Computed values

Calculations on ZnNiTe in R3m with r²SCAN+rVV10 yield a formation energy per atom of -0.28 eV per atom. With r²SCAN, we obtain for C14 TiMn2 a formation energy per atom of -0.13 eV per atom. As measured, it has a formation enthalpy of -87 kJ/mol (at 298 K, by drop calorimetry). With r²SCAN+rVV10, we obtain for a random substitutional alloy of ZnIn2Se3Te in I-4 a formation energy per atom of -0.66 eV per atom. Calculations on KCuScSe3 in P21/m with r²SCAN+rVV10 yield a formation energy per atom of -1.29 eV per atom. With r²SCAN+rVV10, we obtain for Ag3NpI2Br6 in C2/m a formation energy per atom of -0.84 eV per atom. Calculations on SnGeSSe3 in P3m1 with vdW-DF2 yield a formation energy per atom of -0.15 eV per atom. With DFT-LDA, we obtain for trippkeite CuAs2O4 a formation energy per atom of -1.20 eV per atom. With r²SCAN, we obtain for Sc4Cu3Ga16 in P4/mmm a formation energy per atom of -0.35 eV per atom.